DFT results

| formula | space group | case | method | remark | result | experimental value |
|---|---|---|---|---|---|---|
| Sr7Os4O19 | C2/m, #12 | (100) face, 2 O termination above Sr | r2SCAN | - | surface relaxation Δz of the outer O atoms (relative to the slab center, outward positive) -0.01 Å | - |
| thortveitite-type In2Si2O7 | - | In vacancy | r²SCAN with HSE06 band edges | - | zero-phonon line for electron capture in charge state -2 1.61 eV; Franck-Condon shift dFC for capture of an electron by a center of charge -2 1.25 eV; mean phonon energy Eph for capture of an electron by the -2 charge state 74 meV; lower limit of the Huang-Rhys parameter for electron capture at q = -2 16.9; classical NMP barrier (e⁻ capture, initial charge state -2) 0.03 eV | - |
| CaAgO2 | Cmme, #67 | - | r2SCAN | - | imaginary relative permittivity (2nk) at 633 nm 6.7 | - |
| BiO2 | C2/c | - | r²SCAN+D3(BJ)-ATM | - | mean clamped-ion dielectric constant 6.285; orientationally averaged refractive index in the long-wavelength limit 2.507 | - |
| NaBiS2 | R-3m, #166 | - | r2SCAN | - | energy above the hull (EAH) 0.0 meV/atom; cohesive energy Ec 3.20 eV per atom; theoretical density 5.14 g/cc; heat of formation with spin-orbit effects included -0.787 eV per atom | - |
| KH | P6_3/mmc, #194 | - | PET-OMAD-S (machine-learned potential) | - | mean atomic volume 21.9 A^3/atom | KH (Fm-3m): volume = 23.15 Å³/atom (diffraction) |
| Dy3Si2O6Cl5 | C2/m, #12 | - | r2SCAN | - | B0 61 GPa | - |
| Ba2Y2O5 | C2/m | - | r2SCAN | - | Vzz(Ba) 8.11 ×10²¹ V/m²; quadrupole asymmetry parameter for barium 0.28; magnitude of the Ba quadrupole coupling constant 46.3 MHz; highest-frequency Ba NQR line 23.4 MHz; Vzz(Y) 2.66 ×10²¹ V/m²; quadrupole asymmetry parameter for yttrium 0.27 | - |
| ZrS2 | P6_3mc, #186 | Ta substituting for Zr, under the most favorable growth conditions for the defect | r²SCAN+rVV10 with HSE06 band edges | further charges may be stable | E_form at the VBM (q = +1) -0.78 eV; E_form at the VBM (q = -1) 2.62 eV | - |
| NiAs-type AlP | - | - | vdW-DF3-opt2 | - | electronic density of states near the Fermi level (within about 0.4 eV) 0.206 states/eV per atom | - |
| TiB/CdTe(001) | - | - | r2SCAN | - | interfacial energy 1.33 J/m2 | - |
| Ti2Au | I4/mmm, #139 | - | r2SCAN | - | in-plane ρλ product 18.99 10⁻¹⁶ Ω m²; out-of-plane (c-axis) ρλ product 16.20 10⁻¹⁶ Ω m² | - |
| TiMoSe2Te2 | P3m1, #156 | +1.6% (0001) biaxial strain | r²SCAN+rVV10 | - | lattice parameter a 3.574 Å; c 13.36 Å; theoretical density 6.257 g/cc; avg. NN distance rNN 2.632 Å; min. Se–1NN distance 2.547 Å; largest Se–ligand distance in the first coordination shell 2.581 Å | - |
| FeNiAs | Pm, #6 | - | r2SCAN | - | number of electrons in occupied 3d states per Fe atom 6.7; centre of gravity of the occupied Fe 3d states with respect to the Fermi energy -3.05 eV; number of electrons in occupied 3d states per Ni atom 8.9; centre of gravity of the occupied Ni 3d states with respect to the Fermi energy -2.45 eV; number of electrons in occupied 4s states per As atom 1.6; centre of gravity of the occupied As 4s states with respect to the Fermi energy -12.82 eV | - |
| CuPt-ordered GaAlAs2 | R3m, #160 | -1.5% (0001) biaxial strain | HSE12s | - | calculated band-gap energy 1.85 eV | - |
| Cd3ZnS4 | P-43m | Pr on Cd's site | r²SCAN with HSE06 band edges | 4f levels left out | transition level ε(1+/0) measured from the VBM 2.30 eV; transition level ε(1+/0) measured down from the CBM 0.03 eV | - |